{"formula": "spinel LiTi2O4", "sg": "Fd-3m", "xc": "PBEsol+DMFT at 600 K, paramagnetic", "DMFT mass enhancement 1/Z": 1.46, "linear specific-heat coefficient γ (DMFT, per f.u.) [mJ/(mol K²)]": 13.2, "DMFT instantaneous local magnetic moment [Bohr magnetons]": 1.25, "long-time local moment from DMFT [Bohr magnetons]": 0.20, "band gap of the paramagnetic state from DMFT [eV]": 0.0, "observed": "Sommerfeld coefficient = 19.18 mJ/(mol K²) (from 8 to 20 K, from the heat capacity, on a polycrystal)"}
{"formula": "δ-NNb", "xc": "PBEsol+DMFT at 600 K, paramagnetic", "DMFT mass enhancement 1/Z": 1.11, "linear specific-heat coefficient γ (DMFT, per f.u.) [mJ/(mol K²)]": 2.4, "DMFT instantaneous local magnetic moment [Bohr magnetons]": 1.59, "long-time local moment from DMFT [Bohr magnetons]": 0.06, "band gap of the paramagnetic state from DMFT [eV]": 0.0, "observed": "band gap = 0 eV (a metal, no gap); NNb (phase not stated): Sommerfeld coefficient = 2.6 mJ/(mol K²) (low-temperature specific heat)"}